Calculated properties

Formula & Space group & measured & Theory & Result \\
\hline
Sr₂BN₂I & P2₁/m & - & r2SCAN & electronic permittivity 3.56; ionic permittivity 4.06; refractive index 1.89; birefringence 0.051; reflectance below the gap 0.094; electronic polarisability 15.9 Å³ per formula unit \\
BaPdF₅ & C2/c & - & HSE06 & electronic permittivity 3.36; refractive index 1.83; birefringence 0.535; reflectance below the gap 0.087; electronic polarisability 10.8 Å³ per formula unit \\
Ba₂Bi₂O₂S₃ & C2/m & - & r2SCAN and r2SCAN+rVV10 & electronic permittivity 6.92; ionic permittivity 46.9; refractive index 2.63; birefringence 0.805; reflectance below the gap 0.202; electronic polarisability 34.8 Å³ per formula unit \\
CuSc₂B₄O₁₀ & P2₁/c & - & r2SCAN and HSE06 & electronic permittivity 3.65; ionic permittivity 7.78; refractive index 1.91; birefringence 0.068; reflectance below the gap 0.098; electronic polarisability 16.0 Å³ per formula unit \\
Th2S3-type Ti₂O₃ & - & Ti2O3 (R-3c): electronic permittivity = 27.7 (along c, IR reflectance oscillator fit) & r2SCAN+U and HSE06 & electronic permittivity 10.9; ionic permittivity 10.1; refractive index 3.29; birefringence 0.994; reflectance below the gap 0.285; electronic polarisability 8.45 Å³ per formula unit \\
MgWO₄ & P2/c & refractive index = 2.2027 (at 633 nm, greatest principal value, prism coupler) & HSE06 & electronic permittivity 3.66; refractive index 1.91; birefringence 0.156; reflectance below the gap 0.098; electronic polarisability 8.20 Å³ per formula unit \\
zircon-type YAsO₄ & - & - & r2SCAN & electronic permittivity 3.34; ionic permittivity 6.01; refractive index 1.83; birefringence 0.116; reflectance below the gap 0.086; electronic polarisability 8.22 Å³ per formula unit \\
SrCu₂SiS₄ & I4̄2m & - & r2SCAN & electronic permittivity 6.30; ionic permittivity 3.80; refractive index 2.51; birefringence 0.216; reflectance below the gap 0.185; electronic polarisability 24.1 Å³ per formula unit \\